{"compound": "rhombohedral Cr3GaZn2Se8", "space_group": "R-3m, rhombohedral", "method": "r²SCAN and PBEsol+U", "frequency of the most intense IR-active phonon [1/cm]": 264, "integrated molar absorption coefficient of the strongest IR band [km/mol]": 1214, "total intensity of the IR-active modes [km/mol]": 2674, "wavenumber of the highest-lying longitudinal polar phonon [1/cm]": 296}
{"compound": "CoGaAl", "space_group": "Pnma", "method": "r2SCAN", "electrical resistivity at 300 K [μΩ cm]": 18.0}
{"compound": "La5Pb3S", "space_group": "P63/mcm", "method": "r2SCAN", "elastic stiffness constant C11 [GPa]": 112, "elastic stiffness constant C12 [GPa]": 35.1, "elastic stiffness constant C13 [GPa]": 35.6, "elastic stiffness constant C33 [GPa]": 71.9, "elastic stiffness constant C44 [GPa]": 29.9}
{"compound": "monoclinic C2H8N4O3", "space_group": "P21/c, monoclinic", "system": "at a pressure of 1 GPa", "method": "PET-OMat-S+D3(BJ) (machine-learned potential)", "cell volume per atom [A^3/atom]": 8.1, "experiment": "C2H8N4O3 (P21/c) at ambient pressure: volume 8.65 Å³/atom (293 K, diffraction)"}
{"compound": "BiCoSeO6", "space_group": "P-31c", "method": "r²SCAN+U", "magnetic moment [Bohr magnetons per atom]": 0.00}
{"compound": "anticotunnite Li2O", "system": "under biaxial strain of +2.4% in the (001) plane, other dimensions fixed", "method": "PBE0", "calculated minimum direct energy gap [eV]": 7.816}
{"compound": "triclinic AgTe2F9", "space_group": "P-1, triclinic", "method": "r2SCAN", "shear modulus [GPa]": 11.4, "Young's modulus of elasticity [GPa]": 30.2, "transverse contraction ratio": 0.32, "theoretical density [g/cm3]": 4.94, "B [GPa]": 26.7, "universal anisotropy factor AU": 0.67}
{"compound": "tetragonal Rh2NdB2C", "space_group": "I4/mmm, tetragonal", "system": "(1 1 2) slab, top layer B, then NdRh2C", "method": "r2SCAN", "γ_surf [J m-2]": 1.69}
{"compound": "β-Si3N4", "system": "phosphorus–vacancy defect pair (P(Si)–V(Si))", "method": "r2SCAN", "remark": "P_Si–v_Si(-5) may not be converged; P_Si–v_Si can rearrange into a lower defect", "(−3/−5) transition level above the valence band [eV]": 5.07}
{"compound": "orthorhombic AgRhZr4", "space_group": "Cmmm, orthorhombic", "method": "mBEEF", "DOS within ~0.4 eV of EF [states/eV per atom]": 0.623}
{"compound": "orthorhombic BeGeAsP", "space_group": "I212121, orthorhombic", "method": "r2SCAN", "vibrational contribution to the free energy at 50 K [meV atom⁻¹]": 56, "vibrational contribution to the free energy at 100 K [meV atom⁻¹]": 54, "vibrational contribution to the free energy at 200 K [meV atom⁻¹]": 43, "vibrational contribution to the free energy at 298 K [meV atom⁻¹]": 23, "vibrational contribution to the free energy at 600 K [meV atom⁻¹]": -74, "vibrational contribution to the free energy at 1000 K [meV atom⁻¹]": -259}
{"compound": "orthorhombic TiSi", "space_group": "Cmcm, orthorhombic", "system": "(1 0 1) slab", "method": "r2SCAN", "E_vac − EF [eV]": 4.39}
{"compound": "tetragonal Pd9Mn7", "space_group": "I4/mmm, tetragonal", "system": "(1 1 0) slab, top layer 4 Pd, then Mn", "method": "r2SCAN", "E_vac − EF [eV]": 4.17}
{"compound": "Ga5InTe3Se3", "system": "neutral selenium vacancy (site 1 of 3) in a sheet, 36-site supercell, all Δμ = 0 relative to the elemental phases", "method": "PBEsol", "E_f [eV]": 2.52}
{"compound": "orthorhombic NiNdC2", "space_group": "Amm2, orthorhombic", "method": "r2SCAN", "shear modulus [GPa]": 94.3, "Young's modulus of elasticity [GPa]": 235, "transverse contraction ratio": 0.25, "theoretical density [g/cm3]": 7.12, "B [GPa]": 149, "universal anisotropy factor AU": 0.28}
{"compound": "tetragonal Ta", "space_group": "P-421m, tetragonal", "system": "at T = 300 K", "method": "r2SCAN", "third-order force as a percentage of the second-order force for classical thermal displacements": 10, "four-phonon percentage of the total scattering rate of heat-carrying phonons": 3, "coherences' conductivity κC as a percentage of total lattice thermal conductivity": 3}
{"compound": "rhombohedral HfCaSb2", "space_group": "R-3m, rhombohedral", "system": "(10-14) slab", "method": "the study of adsorption in HSE06+D4 (starting from r²SCAN's structures)", "E_ads(H) from HSE06+D4 [eV]": 0.46, "E_ads(S) from HSE06+D4 [eV]": -0.96, "ΔE_H* − ΔE_S* at the HSE06-D4 level [eV]": 1.42}
{"compound": "tetragonal BiBa2H", "space_group": "P4/nmm, tetragonal", "method": "PBEsol", "B0 [GPa]": 31}
{"compound": "hexagonal YNaO2", "space_group": "P63/mmc, hexagonal", "system": "[11-20] axis strained uniaxially by -2%", "method": "PBEsol", "min. optical phonon freq. at Γ (imag. as negative) [1/cm]": 34.98, "average electronic part of the relative permittivity": 3.621, "directionally averaged long-wavelength refractive index": 1.903}
{"compound": "body-centered cubic Na(111)/rhombohedral Bi2Te3(0001)", "method": "r²SCAN+rVV10", "smallest cross-interface atomic separation [Å]": 2.91}
{"compound": "AlB2", "space_group": "Immm", "method": "r2SCAN", "cell volume per atom [A^3/atom]": 9.2}
{"compound": "Mg2WPt9", "space_group": "P4/mmm", "method": "r2SCAN", "interband ε2 at 3 eV": 20, "interband ε2 at 5 eV": 5.9}
{"compound": "rhombohedral Zr7Cu4S16", "space_group": "R3m, rhombohedral", "system": "copper on the zirconium site, at (0.17, 0.83, 0.89) on the 9b Wyckoff position", "method": "r²SCAN with HSE06 band edges", "remark": "further charges may be stable", "(−1/−2) double acceptor level above the valence band [eV]": 0.84, "(−1/−2) double acceptor level below the conduction band [eV]": 0.25}
{"compound": "melt-quenched amorphous Ge9Sb16Se75", "method": "r²SCAN+rVV10", "remark": "a learned potential made the glass; this method failed its lab check; its conductivities tend to be low", "κAF at 600 K [W/mK]": 0.137}
{"compound": "K2ZrBr2Cl4", "space_group": "C2/m", "method": "r²SCAN+rVV10 shifted to the HSE06 gap", "long-wavelength limit of the optical refractive index n∞": 1.82, "high-frequency dielectric constant": 3.30, "n at 589 nm": 1.87, "optical birefringence (λ → ∞)": 0.052, "birefringence at 589 nm": 0.065, "Abbe coefficient": 23}
{"compound": "NaBiFeNbO6", "space_group": "R3", "method": "r²SCAN+U, with HSE06's ε∞", "low-frequency dielectric constant": 30.4}
{"compound": "rhombohedral ZnRhNiBa", "space_group": "R3m, rhombohedral", "method": "r2SCAN", "zinc 3d occupation number per atom": 10, "centre of gravity of the occupied Zn 3d states with respect to the Fermi energy [eV]": -7.24}
{"compound": "monoclinic TaTe4", "space_group": "C2/c, monoclinic", "system": "iridium-for-tantalum substitution, 1 of 6 replaced", "method": "r2SCAN", "remark": "doubtful", "substitution energy E_sub [eV]": 2.65}
{"compound": "triclinic C3H7PO2", "space_group": "P-1, triclinic", "system": "at a pressure of 2 GPa", "method": "HSE06+BSE", "binding energy of the lowest Q = 0 exciton [eV]": 2.552, "energy of the first bright exciton [eV]": 4.155, "real part of the complex refractive index at 589 nm with excitonic effects": 1.841}
{"compound": "tetragonal ordered Cs0.5K0.25Rb0.25CaSb", "space_group": "I4mm, tetragonal", "method": "SCAN+rVV10", "enthalpy of formation [eV per atom]": -0.92}
{"compound": "triclinic GaAg2PdF6", "space_group": "P-1, triclinic", "method": "PBEsol", "min. optical phonon freq. at Γ (imag. as negative) [1/cm]": 64.79}
{"compound": "triclinic AsTe", "space_group": "P-1, triclinic", "method": "r²SCAN+rVV10", "N_4s(EF) of As in states/(eV·As atom)": 0.001, "N_4p(EF) of As in states/(eV·As atom)": 0.008, "N_5s(EF) of Te in states/(eV·Te atom)": 0.00, "N_5p(EF) of Te in states/(eV·Te atom)": 0.014}